Computed values

According to r2SCAN+rVV10, BaCu₁₃ [#226] has a crystallographic density Dx of 8.32 g/cm3, an energy relative to competing phases of -2 meV per atom, a cohesive energy (E_coh) of 4.00 eV/atom and an electronic density of states at the Fermi level N(EF) of 0.32 per eV per atom.

At the DFT (PBE) level, Pu7Mg5B6 [P31m] shows an enthalpy of formation of -0.19 eV/atom.

Experiment gives Li3Sn4Zn2 (P63/mmc) a volume of 21.82 Å³/atom (293 K, diffraction). At the DFT (PBE) level, Li₃Sn₄Zn₂ [#194] shows a volume of 22.3 A^3/atom.

According to hybrid DFT (HSE06), calcium diazide [#70] has a volume of 13.4 A^3/atom.

At the DFT (PBE) level, Y2ReIr3B4 [C2] shows a crystallographic density Dx of 10.99 g/cm3, an energy relative to competing phases of 34 meV per atom, a cohesive energy (E_coh) of 6.96 eV/atom and an electronic density of states at the Fermi level N(EF) of 0.24 per eV per atom.

According to DFT (r2SCAN), Ba₂BrO₃Tl [#129] has a crystallographic density Dx of 6.80 g/cm3, an energy relative to competing phases of -9 meV per atom and a cohesive energy (E_coh) of 4.41 eV/atom.

According to DFT (r2SCAN), AlF₆Sc [#225] has a crystallographic density Dx of 2.78 g/cm3, an energy relative to competing phases of -2 meV per atom and a cohesive energy (E_coh) of 5.68 eV/atom.

At the r2SCAN+rVV10 level, HfMoO₇Te [#143] shows a magnetization M of 0.00 Bohr magnetons per atom.

At the PBE0 level, magnesium dinitrate [#205] shows a magnetization M of 0.00 Bohr magnetons per atom.

At the DFT (r2SCAN) level, C15 Zn₂Zr [#227] shows a N(E) within ~0.2 eV of EF of 1.202 states/eV per atom.

According to DD-r2SCANH with spin-orbit coupling, BaNNbO₂ [#46] has an energy by which the lowest direct gap exceeds the band gap with the DD-r2SCANH functional of 0.00 eV.

Measurements on CaCeF6 (hexagonal) find a density of 5.01 g/cm³ (X-ray density). According to DFT (r2SCAN), CaCeF₆ [#225] has a crystallographic density Dx of 2.83 g/cm3, an energy relative to competing phases of 49 meV per atom and a cohesive energy (E_coh) of 5.45 eV/atom.

At the DFT (PBEsol) level, magnesium germanium nitride [#166] shows a static εr of 21.9.

At the r2SCAN+U+rVV10 level, Cl₆CoK₂Ni [#11] shows a volume of 22.3 A^3/atom.

According to RPBE, a sheet of InS (two layers, turned 180°, S over a hollow) has an ionization potential (IP) of 6.02 eV.

According to DFT (PBE), CaMgO₈Sc₄ [#216] has a crystallographic density Dx of 3.42 g/cm3, an energy relative to competing phases of 20 meV per atom and a cohesive energy (E_coh) of 6.52 eV/atom.

According to DFT (r2SCAN), Co₂GaLa₂ [#15] has a highest magnetic moment on any atom of 1.07 Bohr magnetons, a saturation magnetization of 0.00 T, an abs(P(EF)) of 0.0 % and an energy by which FM order is favored over the best competing order of -8 meV per magnetic atom.

According to DFT (r2SCAN), B₂O₁₂Pb₃Ti₃ [#157] has a magnetization M of 0.00 Bohr magnetons per atom.

According to MACE-MPA-0 (machine-learned potential), CuRu₃ [#187] has a volume of 13.5 A^3/atom.

According to DFT (r2SCAN), nitrate of potash [#186] has a high-frequency dielectric constant of 2.07, a lowest zone-center optical phonon frequency of 72 cm⁻¹ and a highest zone-centre vibrational frequency including the LO shift of 1480 cm⁻¹.

According to r2SCAN, of the electrons alone, at long wavelengths, PbSb₂Te₄ [#164] has a double refraction of 1.892 and a n of 4.702.

At the DFT (r2SCAN) level, AsSeZr₂ [#166] shows an enthalpy of formation of -1.29 eV/atom.

At the DFT (PBEsol) level, RbNa5S6 [Amm2] shows a calculated smallest valence-to-conduction band gap at the same k-point of 1.700 eV.

At the DFT (r2SCAN) level, AlF₆K₂Li [#164] shows an enthalpy of formation of -3.49 eV/atom.